DFT results

- Sc$_{2}$Ti$_{19}$Al$_{39}$ (Pmmm): DFT-r2SCAN density 3.55 g/cm³, energy above competing phases 29 meV/atom, cohesive energy 4.40 eV/atom, states at Fermi level 0.39 per eV per atom
- ordered Mg$_{0.2}$Zn$_{0.8}$S (I$\bar{4}$m2): DFT-r2SCAN density 3.67 g/cm³, energy above competing phases 14 meV/atom, cohesive energy 3.34 eV/atom
- SmRh (Pm-3m): DFT-r2SCAN density 9.98 g/cm³, energy above competing phases 11 meV/atom, states at Fermi level 0.58 per eV per atom
- AuGaS2 (I-42d): DFT-HSE06 density 6.473 g/cm³, lattice constant a 5.647 Å, mean distance from the Au site to its 4 nearest neighbours 2.512 Å
- Nb$_{5}$Sb$_{4}$ (I4/m): DFT-PBEsol density 8.48 g/cm³, energy above competing phases -13 meV/atom, states at Fermi level 0.47 per eV per atom; vs observed: density 8.17 g/cm³
- MgNi2H4 (Cmcm): DFT-PBEsol density 4.97 g/cm³, energy above competing phases 69 meV/atom, states at Fermi level 0.15 per eV per atom
- ordered Hg$_{0.75}$Zn$_{0.25}$S$_{0.25}$Te$_{0.75}$ (R3m): DFT-r2SCAN density 7.161 g/cm³, mean distance to the nearest neighbour 2.669 Å, lattice constant a 4.457 Å, lattice constant c 43.75 Å, mean distance from the Hg site to its 4 nearest neighbours 2.753 Å
- Ti2Mn (I4/mmm): DFT-r2SCAN density 5.66 g/cm³
- amorphous Al46Si45Ta9 oxide: a learned potential density 2.982 g/cm³, number density 71.849 atoms/nm³, mean coordination of the cations 4.233
- YNi$_{2}$Si$_{2}$ (I4/mmm): DFT-r2SCAN density 5.892 g/cm³, mean distance to the nearest neighbour 2.439 Å, lattice constant a 3.949 Å, lattice constant c 9.488 Å, mean distance from the Ni site to its 4 nearest neighbours 2.287 Å; vs observed: a = 3.955, c = 9.568 Å (powder, X-ray diffraction)
- L21 GdPd$_{2}$In, (001) plane strained biaxially by -1%: DFT-PBEsol density 10.63 g/cm³, mean distance to the nearest neighbour 2.909 Å, shortest distance from In to its first shell of neighbours 2.909 Å, longest distance from In to its first shell of neighbours 2.909 Å, strain normal to the (001) plane 1.421 %
- MgCrO$_{4}$ (Cmcm): r2SCAN+U density 3.22 g/cm³, energy above competing phases -82 meV/atom